First-principles data

1. Ba2Mg4InSi3 in P-4m2, No. 115: DFT (r2SCAN) unsigned quadrupole coupling constant (QCC) of In 435 MHz, highest In NQR frequency 72.5 MHz
2. HfTe in Pnma, No. 62: DFT (r2SCAN) principal EFG component V_zz at the Hf site -6.23 ×10²¹ V/m², hafnium electric field gradient (EFG) asymmetry parameter 0.87, unsigned quadrupole coupling constant (QCC) of Hf 508 MHz, highest Hf NQR frequency 100 MHz, principal EFG component V_zz at the Te site 5.86 ×10²¹ V/m², tellurium electric field gradient (EFG) asymmetry parameter 0.61
3. NbGa2 in I41/amd, No. 141: DFT (r2SCAN) hyperbolic spectral bandwidth Δ(ħω) 0.00 eV, mean imaginary part of the interband dielectric function from 800 to 2500 nm 35
4. Na2InGa3I6 in C2/m, No. 12: r2SCAN+rVV10 d_NN(Ga–I) 3.13 Å, d_NN(Na–I) 3.18 Å, d_NN(In–I) 3.37 Å
5. YAg4 in I4/m, No. 87: DFT (r2SCAN) Y 4d orbital occupancy per atom 2.3, barycentre of the filled part of the Y 4d band referenced to the Fermi energy -2.41 eV, Ag 4d orbital occupancy per atom 9.8, barycentre of the filled part of the Ag 4d band referenced to the Fermi energy -5.03 eV
6. SnWSe4 in P2/m, No. 10: r2SCAN+rVV10 bulk elastic modulus 38 GPa
7. o-HfO2 in Pca21, No. 29, Al–F complex (Al_Hf–F_O): hybrid DFT (HSE06) association energy (Fermi level in the middle of the gap, isolated defects minus complex) 0.59 eV, association energy (neutral defects, isolated defects minus complex) 5.22 eV
8. Ba2MoN3 in P-1, No. 2: hybrid DFT (HSE06) computed bandgap energy 1.3 eV
9. Cs3YSb2 in Ibam, No. 72: r2SCAN+rVV10 Cs 5p orbital occupancy per atom 6.0, DOS-weighted average of E − E_VBM over occupied Cs 5p states -9.77 eV, Y 4d orbital occupancy per atom 1.9, Sb 5s orbital occupancy per atom 1.7, DOS-weighted average of E − E_VBM over occupied Sb 5s states -7.78 eV, Sb 5p orbital occupancy per atom 4.4
10. Y12Fe6Sn in Im-3, No. 204: DFT (r2SCAN) volume dependence of the magnetic moment, ∂ln m/∂ln V 0.84, bulk modulus of elasticity 54.9 GPa
11. CdSiO3 in P21/c: DFT (LDA) unit-cell parameter a 6.887 Å, b lattice parameter 7.209 Å, lattice constant c 14.854 Å, unit-cell angle β 94.79 deg [experiment: a = 6.946, b = 7.256, c = 15.07 Å (on the paper's own axes)]
12. Zr4Nb2C3Bi3 in C2/c, No. 15: DFT (r2SCAN) average Bader volume of Zr 14.0 Å3, average Bader volume of Nb 14.9 Å3, average Bader volume of C 14.4 Å3, average Bader volume of Bi 29.5 Å3
13. Mo2SSe2Te in R3m, -2.4% biaxial strain in the (0001) plane: rVV10 lowest optical phonon frequency at Γ (imaginary shown as negative) 25.10 cm^-1
14. GdFe4Al8 in I4/mmm, No. 139: DFT (r2SCAN) average Bader volume of Gd 16.9 Å3, average Bader volume of Fe 19.9 Å3, average Bader volume of Al 11.8 Å3
15. ScPtGaSi in Cmc21: DFT (r2SCAN) d_NN(Pt–Si) 2.47 Å, d_NN(Ga–Si) 2.50 Å, d_NN(Sc–Pt) 2.79 Å
16. C8H20N6NiS2 in P-1, No. 2: r2SCAN+rVV10 unsigned quadrupole coupling constant (QCC) of S 31.2 MHz, highest S NQR frequency 15.9 MHz
17. BaCu2F8 in I422, No. 97: DFT (r2SCAN) mean atomic volume 16 Å³ per atom
18. NiAs-type PtSn in P63/mmc: DFT (r2SCAN) resistivity at 300 K with current parallel to a 6.2 micro-ohm cm, c-axis resistivity at 300 K 14 micro-ohm cm
19. Pd4Pt3Zn2 in C2/m, No. 12: DFT (r2SCAN) mean atomic volume 15 Å³ per atom
20. LiBa2AlS4 in P21/m, No. 11: r2SCAN+rVV10 Li phonon band center 326 cm^-1, Ba phonon band center 86 cm^-1, Al phonon band center 337 cm^-1, S phonon band center 213 cm^-1
21. Cu2CdGeSe2S2 in Fmm2, No. 42, N on the S site, optimal growth conditions for forming the defect: r2SCAN with HSE06 band edges defect formation energy at mid-gap 2.62 eV
22. Zr2ZnIn3 in Cmmm: DFT (r2SCAN) Zr 4d orbital occupancy per atom 3.3, barycentre of the filled part of the Zr 4d band referenced to the Fermi energy -1.80 eV, Zn 3d orbital occupancy per atom 10, barycentre of the filled part of the Zn 3d band referenced to the Fermi energy -7.48 eV, In 5s orbital occupancy per atom 1.1, barycentre of the filled part of the In 5s band referenced to the Fermi energy -6.05 eV
23. a-Ge20Sb15Se28Te37: r2SCAN+rVV10 (remark: a learned potential made the glass) harmonic specific heat at 500 K 0.241 J/(g K), harmonic specific heat at 600 K 0.242 J/(g K)
24. C16H11F3N2O3 in P-1, No. 2: hybrid DFT (HSE06) computed bandgap energy 3.4 eV
25. Zr3Al in Pm-3n, No. 223: DFT (r2SCAN) mean atomic volume 21 Å³ per atom [experiment: Zr3Al (Pm-3m): volume 21.18 Å³/atom (diffraction)]
26. Ti3ZnB4 in Pmmm, No. 47: DFT (r2SCAN) mean atomic volume 10 Å³ per atom
27. WIr2 in Pnma, No. 62: DFT (r2SCAN) density 21.50 g/cm^3, energy above the lowest-energy combination of other phases -22 meV atom⁻¹, cohesive energy per atom 7.77 eV/atom, density of states at the Fermi level 0.25 per eV per atom
28. AgIn3As2Te2 in P-4m2, No. 115: hybrid DFT (HSE06) computed smallest direct gap 0.41 eV, computed SOC-corrected band gap 0.23 eV
29. Fe in R-3m, No. 166: DFT (r2SCAN) unscreened intraband plasma energy 6.56 eV, minimum unscreened ħω_p over polarizations 6.33 eV, −ε_1/ε_2 at 633 nm 0.18, solar absorptance α_s (opaque) 35 %, T_lum (film thickness 10 nm) 23 %, hyperbolic spectral bandwidth Δ(ħω) 0.00 eV [experiment: Fe (Im-3m): plasma energy 4.09 eV (Drude fit by eye to infrared optical constants)]
30. Pt3Sn(111) in contact with strontium stannate (001): r2SCAN+rVV10 (remark: this method failed a lab check: a work of adhesion's change between two substrates) interfacial work of separation 1.43 J m-2, work of adhesion (limited to the metal's work of cohesion) 1.43 J m-2, Young–Dupré contact angle 99 deg
31. La8InBi5 in I-4, No. 82: r2SCAN+rVV10 average Bader volume of La 26.8 Å3, average Bader volume of In 42.4 Å3, average Bader volume of Bi 44.2 Å3
32. CuAl2 in I4/mmm, No. 139: DFT (r2SCAN) hyperbolic spectral bandwidth Δ(ħω) 0.00 eV, mean imaginary part of the interband dielectric function from 800 to 2500 nm 41